ZrB₂, slab cut parallel to the (10-11) plane, around 13 angstroms thick, outermost zirconium swapped out for hafnium
functional: r²SCAN
DOS within ~0.2 eV of E_F: 0.192 states/eV per atom

AgAl₃ (Pmmm, #47)
functional: DFT-LDA
DOS within ~0.2 eV of E_F: 0.321 states/eV per atom

ZnZr₄In₅ (P4/mmm, #123)
functional: HSEsol
DOS within ~0.2 eV of E_F: 0.472 states/eV per atom

SnGe2Pb2 (Imm2)
functional: HSE
DOS within ~0.2 eV of E_F: 0.138 states/eV per atom

Cu₂In (Cmcm, #63), at 4 GPa
functional: MS-B86bl
DOS within ~0.2 eV of E_F: 0.271 states/eV per atom

In₂Se (Cmcm, #63)
functional: optB86b-vdW
DOS within ~0.2 eV of E_F: 0.261 states/eV per atom

TaMo₄ (R-3m, #166)
functional: HISS
DOS within ~0.2 eV of E_F: 0.369 states/eV per atom

Au₃InBi (P3m1, #156), +3% biaxial strain parallel to (0001)
functional: r²SCAN
DOS within ~0.2 eV of E_F: 0.328 states/eV per atom
average in-plane normal stress (+ tensile, − compressive): 2.379 GPa

CoPtNiSi₃ (R3m, #160)
functional: r2SCAN+rVV10
DOS within ~0.2 eV of E_F: 0.478 states/eV per atom

W₅Mo₄ (I4/mmm, #139), -3% biaxial strain parallel to (100)
functional: GGA-PBEsol
DOS within ~0.2 eV of E_F: 0.546 states/eV per atom
energy difference ΔE with respect to the unstrained lattice: 53.84 meV/atom
average in-plane normal stress (+ tensile, − compressive): -18.82 GPa

TaNbPt (Fmmm)
functional: r²SCAN
DOS within ~0.2 eV of E_F: 0.759 states/eV per atom
direction-averaged ω_p: 3.579 eV
ρ_0λ averaged over transport directions: 14.62 10⁻¹⁶ Ω m²

MgYPdAu, (110) film, about 12 Å thick, with Ag for the outermost Au
functional: WC
DOS within ~0.2 eV of E_F: 0.603 states/eV per atom

MnIrCoAl (P4/nmm, #129), +1.6% uniaxial strain parallel to [001]
functional: MS-B86bl
DOS within ~0.2 eV of E_F: 0.611 states/eV per atom
spin polarization near the Fermi level: 70.95 %
maximum spin magnetic moment on a single atom: 3.183 μ_B

IrIn₂O₆ (P4₂/mnm, #136), (001) surface plane, 9.8 Å thick layer
functional: DFT-LDA
DOS within ~0.2 eV of E_F: 0.754 states/eV per atom
maximum spin magnetic moment on a single atom: 0.001 μ_B

MoPt₃Si₅ (P3m1, #156)
functional: GGA-PBEsol
DOS within ~0.2 eV of E_F: 0.509 states/eV per atom
G_H: 31.33 GPa
aggregate Young's modulus Y (VRH): 88.68 GPa
C11: 209.8 GPa
C12: 152.5 GPa
C13: 150.9 GPa

NiCu3Al3 (R3m), (11-20) surface, 6.7 Å film
functional: optPBE-vdW
DOS within ~0.2 eV of E_F: 0.455 states/eV per atom

ε-Ti2N (P42/mnm)
functional: DFT-LDA
DOS within ~0.2 eV of E_F: 0.493 states/eV per atom

Hf₄GaPC₂ (P-6m2, #187)
functional: r2SCAN+SOC
DOS within ~0.2 eV of E_F: 0.322 states/eV per atom

bcc In
functional: DFT-LDA
DOS within ~0.2 eV of E_F: 0.444 states/eV per atom
average electron speed at the Fermi level: 15.58 10⁵ m/s
direction-averaged ω_p: 10.93 eV
ρ_0λ averaged over transport directions: 6.585 10⁻¹⁶ Ω m²
measured: In (I4/mmm): plasma energy 10.9 eV (unrestricted Drude plus two-Lorentz fit)

Hf₃Ge₂ (P4/mbm, #127)
functional: HSE
DOS within ~0.2 eV of E_F: 0.483 states/eV per atom

InTeS (Cmcm, #63), at 1.5 GPa
functional: PBEsol+D3(BJ)
DOS within ~0.2 eV of E_F: 0.221 states/eV per atom

CrMn₂Ni (Fm-3m, #225)
functional: PBEsol+SOC
remark: doubtful
DOS within ~0.2 eV of E_F: 1.270 states/eV per atom
maximum spin magnetic moment on a single atom: 2.999 μ_B
max. abs. orbital moment on a single atom: 0.045 μ_B

Mg₃Zn₂In (P4/mmm, #123), (110) surface plane, 6.9 Å thick layer
functional: HSE
remark: doubtful
DOS within ~0.2 eV of E_F: 0.285 states/eV per atom

In₂CuGeO₅ (P3m1, #156), lattice fixed to that of Sc₂CuGeO₅
functional: rev-vdW-DF2
remark: doubtful: the cells may be in different spin or electronic states, so their differences needn't come from the stated change
DOS within ~0.2 eV of E_F: 0.430 states/eV per atom